Computed values

Calculations on V<sub>2</sub>AlC(10-10) on top of TiO<sub>2</sub>(110) [P4<sub>2</sub>/mnm] with r2SCAN+rVV10 (remark: this method failed a lab check: work of separation) yield a work of separation (WoS) of 1.29 J/m².
With DFT (r2SCAN), we obtain for GaAl<sub>2</sub>B<sub>2</sub>Sb<sub>5</sub> in R3m (-0.5% strain applied along the [0001] axis) a mean ε<sub>trans</sub> of 0.109 %.
With DFT (r2SCAN), we obtain for SrNiRuGe<sub>2</sub> in I-4m2 a lattice parameter a of 4.078 Å, a c of 11.17 Å, a ρ of 7.022 g cm⁻³ and an average distance from each atom to its closest neighbor of 2.572 Å.
Calculations on KNaLaTaO<sub>5</sub> in P4/nmm with DFT (r2SCAN) yield a ρ of 5.51 g cm⁻³, a formation energy ΔE<sub>cp</sub> relative to the most competing phases of -22 meV atom⁻¹ and a crystal binding energy relative to isolated atoms of 6.11 eV per atom.
With r2SCAN+rVV10, we obtain for the (130) facet of MgZn<sub>4</sub>Te<sub>5</sub> in I-4 an E<sub>surf</sub> of 0.5 J/m².
With r2SCAN+rVV10 with HSE06 band edges, we obtain for the Nb<sub>3</sub>Se<sub>4</sub>(10-10)/polar orthorhombic ZrO<sub>2</sub>(100) interface (remark: this method failed a lab check: a barrier's change between two metals on one substrate) a Φ<sub>Bn</sub> of 0.72 eV and a Φ<sub>Bp</sub> of 4.78 eV.
Calculations on VPd<sub>3</sub> in P6<sub>3</sub>/mmc (under biaxial strain of -0.75% in the (0001) plane) with SevenNet-0 (machine-learned potential) yield a V/N of 15 A^3/atom. In experiments on unstrained VPd3 (I4/mmm), the volume is 14.34 Å³/atom (diffraction).
Calculations on SrIrPt in Imma with DFT (r2SCAN) yield an absorptive part of the interband relative permittivity at 0.5 eV of 40, an absorptive part of the interband relative permittivity at 0.75 eV of 48, an absorptive part of the interband relative permittivity at 1 eV of 49, an absorptive part of the interband relative permittivity at 1.25 eV of 44, an absorptive part of the interband relative permittivity at 1.5 eV of 43 and an absorptive part of the interband relative permittivity at 2 eV of 21.